Crystal, Space group, Case, Theory, Remark, Result, observed
CoV2O6, C2/m, -, GGA-PBE, -, formation energy -1.98 eV/atom, -
HfTa₂C₃, "P3̄m1, trigonal", -, r²SCAN, -, density of states within about 0.2 eV of the Fermi level 0.249 states/eV per atom, -
jadeite (NaAlSi₂O₆), "C2/c, monoclinic", -, r²SCAN, -, formation energy -3.01 eV/atom, "formation enthalpy = -3029.9 kJ/mol, or -3.1403 eV/atom (jadeite, 298 K)"
YTiNbO6, P212121, -, HSE, -, computed band gap 4.72 eV, -
B2 MgY, -, -, GGA-PBEsol, -, volume 26.5 Å³/atom, volume = 27.65 Å³/atom (diffraction)
SeIBr, Cm, "gap: HSE06, wavelength: 589, thickness: 500", "an independent-particle absorption spectrum (r2SCAN, shifted to HSE06's gap)", -, computed height of the onset of absorption above the band gap 0.52 eV; spread of the onset of absorption between polarisations 0.43 eV; absorption coefficient at 589 nm 2.40 per μm; limiting solar efficiency of a film 500 nm thick 20.1 %; refractive index at 589 nm 3.36; birefringence at 589 nm 2.188, -
Ca₃B₂N₈, "Cmmm, orthorhombic", -, GGA-PBE, -, density 1.93 g/cm³; energy above competing phases 228 meV/atom; cohesive energy 5.23 eV/atom, -
NaTlCl2, P63/mmc, -, r2SCAN+rVV10, -, density 4.72 g/cm³; energy above competing phases 35 meV/atom; cohesive energy 3.17 eV/atom, -
CdMgS₂, "P3m1, trigonal", "neutral Cd monovacancy, 36-atom supercell, referenced to the pure elements", SevenNet-l3i5 (machine-learned potential), -, formation energy 3.18 eV, -
rock-salt LiBr, Fm-3m, -, GGA-PBEsol, -, lattice constant a 5.410 Å; density 3.642 g/cm³; mean distance to the nearest neighbour 2.705 Å; mean distance from Li to its 6 nearest neighbours 2.705 Å, "a = 5.49 Å (298 K), density = 3.46 g/cm³ (theoretical density)"
ScAlN2, P3m1, -4.5% biaxial strain in the (0001) plane, GGA-PBEsol, doubtful, electron effective mass 0.86 m_e, -
KCd₄Tl, "Cmcm, orthorhombic", NSP calculation, r²SCAN, -, formation energy -0.08 eV/atom, -
BaCaCuGa, "Amm2, orthorhombic", -, r²SCAN, -, volume 30.4 Å³/atom, -
BeWO4, F-43m, -, PET-OMat-S (machine-learned potential), -, lowest optical phonon at the zone centre (negative if imaginary) 45.54 cm⁻¹, -
beta-Li3N, P63/mmc, -, GGA-PBE, -, electron effective mass 0.34 m_e, -
K₃BiS₃, "P2₁3, cubic", -, HSE, -, computed least direct gap 3.41 eV, -